DFT-LDA run on tetragonal MgZn2Se3 [I-4m2] (remark: without LO-TO splitting) finished: highest Γ-point phonon frequency = 330 cm-1
DFT (PBEsol) run on tetragonal PbHCl [P4/nmm], on the lattice of PbFCl finished: mh* (harmonic average over directions) = 0.402 m₀
r2SCAN meta-GGA run on cubic titanium monocarbide, +1.6% biaxial strain in the (110) plane, other dimensions held finished: N(E) within ~0.2 eV of EF = 0.133 states/eV per atom, orientationally averaged unscreened plasma frequency = 3.786 eV, bulk resistivity × MFP, directional mean = 23.50 10⁻¹⁶ Ω m², E(ε) − E(0) = 10.09 meV per atom, mean in-plane stress σ∥ (positive = tensile) = 9.636 GPa
PBE+D3(BJ) run on orthorhombic ordered SbCl0.5Br2.5 [Amm2] finished: mh* (harmonic average over directions) = 1.370 m₀
r2SCAN meta-GGA run on hexagonal PrAg4Zn [P6_3mc] (remark: 4f moments left out) finished: net spin moment = 0.0 μB per atom
r2SCAN meta-GGA run on trigonal TlAgMgCl6 [P312] finished: electron density-of-states effective mass = 0.66 m₀, electron effective mass in the lightest direction = 0.67 m₀, m*e along the heaviest axis = 0.73 m₀, vertical energy gap from the conduction band edge to the next band up = 3.59 eV, m*_DOS of holes (r2SCAN) = 10.02 m₀, smallest principal effective mass of holes = 2.25 m₀
r2SCAN+U run on Fe2F5 [C2] finished: formation energy per atom = -2.5 eV/atom
r2SCAN meta-GGA run on trigonal LiTiReO6 [P312] finished: formation energy per atom = -2.3 eV/atom
DFT (PBE) run on cubic NbCoSn [F-43m] finished: volumetric mass density = 8.46 g/cm3, E_hull (compound itself excluded from the hull) = -166 meV per atom, cohesive energy (E_coh) = 5.38 eV/atom; vs expt.: density = 8.54 g/cm³ (MgAgAs type, X-ray density)
linear response in PBEsol run on hexagonal Hf6RuPb2 [P-62m] finished: electron-phonon coupling parameter λel-ph = 0.69
PET-OMat-S (machine-learned potential) run on B1 lead sulphide finished: cell volume per atom = 27 Å3/atom; vs expt.: volume = 25.91 Å³/atom (150 K, diffraction)
r2SCAN meta-GGA run on hexagonal CaCu2Si [P6_3/mmc] finished: volumetric mass density = 4.57 g/cm3, E_hull (compound itself excluded from the hull) = -2 meV per atom, cohesive energy (E_coh) = 3.98 eV/atom, DOS at the Fermi level = 0.30 per eV per atom
r2SCAN meta-GGA run on orthorhombic Cu4NiO5 [Pmmn] finished: net spin moment = 0.0 μB per atom
r2SCAN meta-GGA run on cubic magnesium silver antimonide (MgAgSb) [F-43m] finished: computed E_gap = 0.0 eV; vs expt.: MgAgSb (I-4c2): band gap = 0.16 eV (estimate from experiment)
r2SCAN+rVV10 run on orthorhombic KPtSi [Pnma] finished: formation energy per atom = -0.4 eV/atom
r2SCAN meta-GGA run on tetragonal Al2GaN3 [I4/mmm], on the lattice of Sc2GaN3 (remark: doubtful) finished: mh* (harmonic average over directions) = 0.755 m₀